Computed values

optB88-vdW run on W2TeSe3, sheet (remark: without LO-TO splitting) finished: highest phonon wavenumber at q = 0 (without LO–TO splitting) = 283 cm⁻¹
r2SCAN+rVV10 run on TiSrO3 (R-3c) finished: self-trapping energy of the hole polaron = 0.19 eV, hole polaron level above the VBM = 0.95 eV
r2SCAN+U run on NbFeLaNaO6 (P2_1) finished: ρ = 5.55 g/cm³, energy relative to competing phases = -1 meV/atom
r²SCAN run on CuScS2 (P3m1) finished: atomic volume = 18.2 Å³ per atom; vs lab value: volume = 18.40 Å³/atom (diffraction)
r2SCAN, averaged at 300 K run on PTeI (P3m1) finished: mean hole effective mass m_h* = 0.47 m0
r²SCAN run on Ru4CeSb12 (Im-3) finished: magnetization M = 0.00 Bohr magnetons per atom
MACE-MPA-0 (machine-learned potential) run on ZrSnGe2O8 (C222) finished: shear modulus (VRH average) = 54.91 GPa, Hill Young's modulus E_H = 147.0 GPa, maximum zone-centre vibrational frequency of the computational cell = 770.0 cm⁻¹, ΔE_mix vs. I-4m2 SnGeO4 and I-4m2 ZrGeO4 = 14.41 meV/atom, isotropic Poisson ratio (VRH) = 0.338, isotropic aggregate V_P = 6.563 km/s
r²SCAN run on Co7Fe6Y (R-3c) finished: formation enthalpy = -0.09 eV per atom